Values from experiment

C5H2NS (P-1, Z = 2, 173 K, diffraction) | lab-measured | cell volume V 230 Å³